First-principles data

Crystal	Symmetry	Case	Functional	Remark	Result	experiment
La2Ni3GaSn4	P-4m2	-	r2SCAN meta-GGA	-	mean La Bader volume 22.9 Å^3; mean Ni Bader volume 17.1 Å^3; mean Ga Bader volume 18.9 Å^3; mean Sn Bader volume 23.5 Å^3	-
Sr6ZnIn3	P21/m	-	r2SCAN meta-GGA	-	mean Sr Bader volume 24.7 Å^3; mean Zn Bader volume 49.3 Å^3; mean In Bader volume 52.1 Å^3	-
Pb(001) on Al2O3(11−20) (corundum structure)	-	-	r2SCAN+rVV10 with HSE06 band edges	-	Ec − EF at the interface 2.62 eV	-
AlB2-type YB2	P6/mmm	-	r2SCAN meta-GGA	-	vibrational free energy F_vib at T = 50 K 75 meV atom⁻¹; vibrational free energy F_vib at T = 100 K 74 meV atom⁻¹; vibrational free energy F_vib at T = 200 K 68 meV atom⁻¹; vibrational free energy F_vib at T = 298 K 56 meV atom⁻¹; vibrational free energy F_vib at T = 600 K -17 meV atom⁻¹; vibrational free energy F_vib at T = 1000 K -168 meV atom⁻¹	-
Tl2SrF8	C2/m	-	r2SCAN meta-GGA	-	effective electron mass at 3° to the [10−1] direction 0.40 m_e; electron effective mass along the b axis 0.48 m_e; effective electron mass at 24° to the [101] direction 0.50 m_e	-
Cu2RuO5	P2/m	-	r2SCAN meta-GGA	the magnetic order is undecided	magnetic moment 0.1 μB/atom	-
La11Cu4Si6	C2/m	-	r2SCAN meta-GGA	-	logarithmic volume derivative of the magnetic moment 1.72; modulus of hydrostatic compression 56.9 GPa	-
Ti4VO8	P1	-	r2SCAN+U	-	hull distance 152 meV atom⁻¹; crystallographic density Dx 4.12 g/cm3	-
Ag2MgSnS4	I-4	N on S's site	DD-RSH-CAM	-	acceptor ionization energy (-/0) 1.20 eV; (-/0) level's depth below the conduction band minimum 1.34 eV	-
Bi4Sb3Br21	R3	Pb at the Bi position (PbBi)	a hydrogen-like model (on r2SCAN+rVV10's band mass)	a hydrogen-like estimate	acceptor transition level of the dopant relative to the valence-band maximum 0.00 eV; deepest defect transition level, from the nearer of the VBM and CBM 0.00 eV	-
V2B3	Cmcm	-	r2SCAN meta-GGA	-	ħω_p 4.6 eV; root-mean-square Fermi velocity 0.41 ×10⁶ m/s; spin-summed density of states at the Fermi energy 0.40 per eV per atom; dimensionless electron–phonon coupling (EPC) strength λ 0.32; transport EPC parameter 0.33; phonon energy at 50% of the integrated transport EPC strength λtr 37 meV	-
TiFe	Pm-3m	-	r2SCAN+D3	-	c33 439 GPa; c44 96.3 GPa; c66 96.3 GPa	C44 74.9 GPa (B2 (CsCl type), ultrasonic resonance and velocity)